Computed values

15R-ZnS [R3m], +1.5% biaxial strain in the (0001) plane; PBEsol (remark: doubtful: a label or description may not fit the structure that was computed); orientation-averaged phonon thermal conductivity at room temperature 31.36 W/(m K); phonon thermal conductivity κph in the plane normal to c at room temperature 32.35 W/(m K); c-axis component of the lattice thermal conductivity tensor at room temperature 29.36 W/(m K); direction-averaged lattice contribution to the thermal conductivity at room temperature with every element isotopically pure 34.72 W/(m K) [lab value: unstrained ZnS (sphalerite, F-43m): thermal conductivity = 26.6 W/(m K) (single crystal, 273 K); unstrained ZnS (wurtzite, P63mc): thermal conductivity = 27 W/(m K) (in the basal plane); unstrained ZnS (zincblende, F-43m): thermal conductivity = 26.4 W/(m K) (273 K, natural mineral)]
β-GaSe [P63/mmc], at 2 GPa; PET-OMat-S+D3(BJ) (machine-learned potential); orientation-averaged phonon thermal conductivity at room temperature 14.09 W/(m K); phonon thermal conductivity κph in the plane normal to c at room temperature 19.48 W/(m K); c-axis component of the lattice thermal conductivity tensor at room temperature 3.309 W/(m K); direction-averaged lattice contribution to the thermal conductivity at room temperature with every element isotopically pure 14.71 W/(m K) [lab value: GaSe (P-6m2) at ambient pressure: thermal conductivity = 2 W/(m K) (single crystal, along c, 300 K, read from curves of Guseinov & Rasulov 1966); GaSe (phase not stated) at ambient pressure: thermal conductivity = 9 W/(m K) (in the basal plane)]
wulfenite (MoPbO4) [I4_1/a]; PET-OMat-S (machine-learned potential); orientation-averaged phonon thermal conductivity at room temperature 0.878 W/(m K); phonon thermal conductivity κph in the plane normal to c at room temperature 0.923 W/(m K); c-axis component of the lattice thermal conductivity tensor at room temperature 0.789 W/(m K); direction-averaged lattice contribution to the thermal conductivity at room temperature with every element isotopically pure 0.881 W/(m K) [lab value: thermal conductivity = 1.5 W/(m K) (same along a and c), thermal conductivity = 1.5 W/(m K) (along c)]
Ga8AsN7 [P3m1]; PBEsol; orientation-averaged phonon thermal conductivity at room temperature 46.84 W/(m K); phonon thermal conductivity κph in the plane normal to c at room temperature 45.98 W/(m K); c-axis component of the lattice thermal conductivity tensor at room temperature 48.58 W/(m K); direction-averaged lattice contribution to the thermal conductivity at room temperature with every element isotopically pure 49.92 W/(m K)